Computed values

| crystal | symmetry | system | method | remark | result | measured |
|---|---|---|---|---|---|---|
| I3K7O2 | No. 65 | - | r2SCAN+rVV10 | - | mean atoms-in-molecules (AIM) basin volume for K 22.2 Å³; mean atoms-in-molecules (AIM) basin volume for O 21.1 Å³; mean atoms-in-molecules (AIM) basin volume for I 58.1 Å³ | - |
| YMgPt2Ga2 intermetallic | No. 164 | - | r2SCAN meta-GGA | - | reflectance at 450 nm 35 %; reflectance at 550 nm 53 %; reflectance at 633 nm 61 %; reflectance at 650 nm 63 % | - |
| O6SbScTi | No. 163 | electrons in the conduction band | HSE06 with spin–orbit coupling | - | peak τ-scaled power factor σS²/τ at 300 K 19 ×10¹⁰ W/(m K² s); peak τ-scaled power factor σS²/τ at 600 K 38 ×10¹⁰ W/(m K² s); peak τ-scaled power factor σS²/τ at 900 K 40 ×10¹⁰ W/(m K² s) | - |
| CoNi2 intermetallic | No. 141 | - | MEAM (force field) | without LO-TO splitting | ω_max(Γ) 315 cm^-1 | - |
| β-stannous pyrophosphate | No. 2 | - | r2SCAN meta-GGA | - | mean atoms-in-molecules (AIM) basin volume for Sn 25.7 Å³; mean atoms-in-molecules (AIM) basin volume for P 2.9 Å³; mean atoms-in-molecules (AIM) basin volume for O 16.5 Å³ | - |
| Er3CuSiS7 | P63 | - | r2SCAN meta-GGA | - | hole effective mass mh* in the (001) plane 1.0 m₀; effective hole mass along the crystallographic c axis 3.8 m₀ | - |
| barium chromium niobium oxide (Ba2CrNbO6) | No. 194 | 600 K | r2SCAN+U | - | lattice thermal conductivity along the a axis within a single 100 nm grain 2.3 W/mK; κL ∥ b (within one 100 nm grain) 2.3 W/mK; lattice thermal conductivity along the c axis within a single 100 nm grain 2.2 W/mK | - |
| niobium rhodium germanide (NbRhGe) | No. 216 | gallium substituting for germanium, in the growth environment that most promotes this defect | r2SCAN with HSE06 band edges | - | E_form at the VBM (q = 0) 1.26 eV; E_form at the VBM (q = -1) 1.27 eV | - |
| CdIn4P4S | No. 160 | - | r2SCAN with spin–orbit coupling | The undoped crystal's own electrons and holes change the coefficient by 10 μV/K or more up to 10¹⁸ per cm³ at 900 K, and the second set's often at heavier doping and lower temperature too. Those values hang on the gap, and on giving electrons and holes the same relaxation time. r2SCAN usually makes a gap too narrow. HSE06 gives these bands a gap of 1.28 eV | 600 K intrinsic carrier concentration 1.5e+15 cm⁻³; 900 K intrinsic carrier concentration 6e+16 cm⁻³ | - |
| VCr2Mn intermetallic | No. 216 | - | r2SCAN meta-GGA | - | per-atom electron population of the occupied V(3d) states 3.9; V 3d-band center vs. EF (occupied states) -1.79 eV; per-atom electron population of the occupied Cr(3d) states 5.1; Cr 3d-band center vs. EF (occupied states) -2.32 eV; per-atom electron population of the occupied Mn(3d) states 5.7; Mn 3d-band center vs. EF (occupied states) -2.82 eV | - |
| lanthanum zinc oxide (La2ZnO4) | No. 62 | - | r2SCAN meta-GGA | - | dimensionless Fröhlich coupling strength for electrons 2.29; electron polaron binding energy 138 meV; m*_pol (electron) 0.96 m₀; Fröhlich polaron coupling constant for holes 4.55; hole polaron binding energy 282 meV; m* (hole polaron) 8.9 m₀ | - |
| ordered Hf0.5Zr0.5Ag2 | No. 123 | - | r2SCAN meta-GGA | - | bare conduction-electron plasma energy Ep 3.08 eV; smallest eigenvalue of the unscreened plasma frequency tensor 2.53 eV; lowest volume plasmon energy Ep 11.09 eV; solar absorptance of an opaque sample 46 %; luminous transmittance T_lum for a 10 nm thin film 23 %; width of the hyperbolic region 0.00 eV | - |
| C-H glass (9 at.% H, balance C, density 2.276 g/cm³) | - | - | r2SCAN+rVV10 | a learned potential made the glass; this method failed its lab check; its conductivities tend to be low | κAF(300 K) 1.58 W/mK; thermal diffusivity α at 300 K 0.882 mm²/s | - |
| KBe2(BO3)F2 (KBBF) | No. 155 | - | GW (G₀W₀@r2SCAN) | - | computed direct band gap 10.14 eV; renormalisation factor Z at the valence-band maximum 0.83; quasiparticle weight at the conduction band minimum 0.90 | optical gap = 8.43 eV (UV absorption edge) |
| β-USi2 | P6/mmm | +2% biaxial strain in the (10-10) plane | PET-OMat-S (machine-learned potential) | without LO-TO splitting | ω_max(Γ) 460 cm^-1 | - |
| NiCu3 intermetallic | No. 65 | (001) slab, terminated by NiCu over 2 Cu | r2SCAN meta-GGA | - | work function 4.22 eV | - |
| AlN (aluminum nitride) | - | phosphorus substituting for aluminum | r2SCAN with HSE06 band edges | - | zero-phonon line for hole capture in charge state -2 4.70 eV; Franck-Condon shift dFC for capture of a hole by a center of charge -2 0.84 eV; average phonon energy for hole capture in charge state -2 70 meV; Huang–Rhys factor S (lower bound, hole capture, q = -2) 12.0; crossing-point barrier for nonradiative multiphonon hole capture by the center in charge state -2 4.42 eV; photoluminescence peak energy for radiative recombination of a valence-band hole with the defect in charge state -2 3.85 eV | - |
| pyrochlore gadolinium stannate | - | - | r2SCAN meta-GGA | - | magnetization M 0.00 μB per atom | - |
| yttrium indium iridium oxide (YInIr2O7) | No. 74 | - | SevenNet-l3i5 (machine-learned potential) | - | volume 12.0 Å3/atom | - |
| potassium barium uranium chloride (KBaUCl6) | No. 163 | - | HSE06 hybrid DFT | - | computed direct band gap 3.22 eV | - |
| Ag3Ga2Al | Pmmn | - | r2SCAN meta-GGA | - | Re εr at 633 nm wavelength -24; ε2 at 633 nm 26 | - |
| Pt11In5 intermetallic | No. 10 | - | r2SCAN meta-GGA | - | mean atoms-in-molecules (AIM) basin volume for Pt 18.0 Å³; mean atoms-in-molecules (AIM) basin volume for In 13.3 Å³ | - |
| holmium iridium germanide (Ho3Ir2Ge3) | No. 63 | - | r2SCAN meta-GGA | - | reflectance at 450 nm 43 %; reflectance at 550 nm 40 %; reflectance at 633 nm 47 %; reflectance at 650 nm 47 % | - |
| HoSI | Pmmn | - | rVV10 | - | lattice parameter a 4.237 angstrom; cell length b 5.402 angstrom; cell length c 8.829 angstrom; volumetric mass density 5.323 g cm⁻³; mean spacing of neighbouring layers 8.829 angstrom | a = 4.151 Å (single crystal, single-crystal X-ray diffraction, on the paper's own axes) |
| PbSSeSr | No. 160 | - | SCAN+rVV10 | - | hole conductivity effective mass (directional harmonic mean) 0.372 m₀ | - |
| Fe4Co3Ni intermetallic | No. 10 | - | PBEsol+DMFT at 600 K with a fixed double counting | - | magnetic-ion contribution to the states at the poorer edge of the DMFT gap (0 if there is no gap or a wide band sets it) 0.00 %; site-averaged persistent magnetic moment μ_Fe in DMFT 2.38 Bohr magnetons | - |
| Y2O2(CN2) (yttrium oxycyanamide) | No. 164 | - | r2SCAN meta-GGA | - | dimensionless Fröhlich coupling strength for electrons 2.27; electron polaron binding energy 156 meV; m*_pol (electron) 1.3 m₀; Fröhlich polaron coupling constant for holes 5.63; ⟨ħω_LO⟩ 66 meV | - |
| calcium nickel germanide (CaNi4Ge6) | No. 121 | - | r2SCAN meta-GGA | - | volume 15.6 Å3/atom | - |
| Ge2NbO8Y | No. 119 | - | PET-OMat-S (machine-learned potential) | - | minimum optical phonon frequency ω_min at the Γ point (imaginary modes negative) 91.42 cm^-1; mean phonon thermal conductivity κph at a temperature of 300 K 8.786 W/mK; 300 K lattice thermal conductivity (LTC) transverse to the c axis 8.007 W/mK; c-axis lattice thermal conductivity at 300 K 10.34 W/mK; κl,avg (300 K, no isotope scattering) 8.838 W/mK | - |
| Cl6Cu2Ga2Hg3S2 | No. 15 | - | HSEsol | - | computed electronic band gap 2.53 eV | - |
| La3RuPt2Sn3 intermetallic | No. 189 | - | r2SCAN meta-GGA | - | interband contribution to ε2 at 0.5 eV 33; interband contribution to ε2 at 0.75 eV 19; interband contribution to ε2 at 1 eV 18; interband contribution to ε2 at 1.25 eV 19; interband contribution to ε2 at 1.5 eV 21; interband contribution to ε2 at 2 eV 17 | - |
| Zr3Ru3Ge2Si | P-62m | - | r2SCAN meta-GGA | - | electric field gradient (EFG) Vzz at silicon nuclei -1.58 ×10²¹ V/m²; ηQ(Si) 0.00 | - |